Computed values

Calculations on CdNb2O6 (C2/m) with DFT (r2SCAN) yield a mean atomic volume of 13 A^3/atom. Calculations on SrPtZn2Ga (Imm2, no. 44) with DFT (LDA) yield a mean atomic volume of 19 A^3/atom. When K3LiSiO4 (P21/c) is measured, the volume is 15.41 Å³/atom (diffraction). Calculations on K3LiSiO4 (P21/c) with DFT (r2SCAN) yield a mean atomic volume of 15 A^3/atom. Calculations on LuAlNb2O8 (Cm, no. 8) with r²SCAN+D3(BJ)-ATM yield a mean atomic volume of 13 A^3/atom. Calculations on KBaAs (F-43m, no. 216) with DFT (r2SCAN) yield a mean atomic volume of 40 A^3/atom. In the lab, CaHBr (P4/nmm) shows a volume of 19.62 Å³/atom (diffraction). Calculations on CaHBr (Cmcm) with r²SCAN+rVV10 yield a mean atomic volume of 21 A^3/atom. Experiment gives C10H14O4Pt (P-1) a volume of 9.54 Å³/atom (200 K, diffraction). Calculations on C10H14O4Pt (P-1, no. 2) with r²SCAN+rVV10 yield a mean atomic volume of 9 A^3/atom. Experiment gives ZnMn3Nb2O9 (P3c1) a volume of 11.59 Å³/atom (diffraction). Calculations on ZnMn3Nb2O9 (P3c1, no. 158) with r²SCAN+U yield a mean atomic volume of 12 A^3/atom. With r²SCAN+D3(BJ), we obtain for Mo2SSe3 (P3m1) (+1.5% biaxial strain in the (0001) plane) a mean atomic volume of 20 A^3/atom. When KTbGeS4 (P21) is measured, the volume is 25.19 Å³/atom (298 K, diffraction). With r²SCAN+rVV10, we obtain for KTbGeS4 (P21, no. 4) a mean atomic volume of 25 A^3/atom. With hybrid DFT (HSE06), we obtain for Ag2PbBr4 (C2/m, no. 12) (under biaxial strain of -0.75% in the (010) plane) a mean atomic volume of 34 A^3/atom. Calculations on Ca2Co5B4 (Fmmm, no. 69) with DFT (r2SCAN) yield a mean atomic volume of 11 A^3/atom. With PET-OMAD-S (machine-learned potential), we obtain for Y2Pt3PdGa2 (P3m1, no. 156) a mean atomic volume of 18 A^3/atom. With r²SCAN+rVV10, we obtain for CsKUS3 (C2/c, no. 15) a mean atomic volume of 34 A^3/atom. Calculations on ScTiCN (R3m, no. 160) with DFT (r2SCAN) yield a mean atomic volume of 11 A^3/atom. Calculations on Fe3Cu5 (P2/m) with DFT-PBEsol (remark: doubtful: the cells may be in different spin or electronic states, so their differences needn't come from the stated change) yield a mean atomic volume of 11 A^3/atom. With hybrid DFT (HSE06), we obtain for Nb2Ru (P-3m1) a mean atomic volume of 16 A^3/atom. With r²SCAN+rVV10, we obtain for Cu4NiAl5 (P4/mmm, no. 123) a mean atomic volume of 13 A^3/atom. Calculations on Rb3SbF6 (R3, no. 146) with PET-MAD-S 1.6 (machine-learned potential) yield a mean atomic volume of 21 A^3/atom. Calculations on CaRuRhAs2 (I-4m2) with DFT-PBEsol yield a mean atomic volume of 18 A^3/atom. Calculations on MoRuSi (I4mm, no. 107) with r²SCAN+D3(BJ)-ATM yield a mean atomic volume of 13 A^3/atom. Calculations on ScHfSi (I4/mmm) with DFT (r2SCAN) yield a mean atomic volume of 19 A^3/atom. With DFT (r2SCAN), we obtain for Sc2MgB6 (R-3m, no. 166) a mean atomic volume of 10 A^3/atom. Measurements on unstrained Hf3N4 (I-43d) find a volume of 10.75 Å³/atom (diffraction). Calculations on cubic hafnium(IV) nitride (I-43d, no. 220) (under biaxial strain of +1.5% in the (110) plane) with DFT-PBEsol yield a mean atomic volume of 11 A^3/atom. Calculations on MgMo2Si2 (P4/mbm, no. 127) with SOGGA yield a mean atomic volume of 14 A^3/atom. With DFT (r2SCAN), we obtain for FePd2Se2 (Ibam) a mean atomic volume of 17 A^3/atom. Measurements on Mg2Si (Fm-3m) at ambient pressure find a volume of 21.22 Å³/atom (diffraction). With DFT (r2SCAN), we obtain for β-magnesium silicide (pressurized to 3 GPa) a mean atomic volume of 20 A^3/atom. With DFT (r2SCAN), we obtain for LiSrLa3ZnSb2O12 (P21, no. 4) a mean atomic volume of 13 A^3/atom. With vdW-DF-C09, we obtain for CaMgSe2 (P4/mmm, no. 123) a mean atomic volume of 23 A^3/atom. Calculations on chlorogermane (Cmc21, no. 36) with HSE06+D3 yield a mean atomic volume of 17 A^3/atom. Calculations on Ga2TeSSe (Cc, no. 9) with DFT-PBEsol yield a mean atomic volume of 28 A^3/atom. With DFT-PBEsol, we obtain for Mg2PbZnSe4 (Pm) a mean atomic volume of 27 A^3/atom.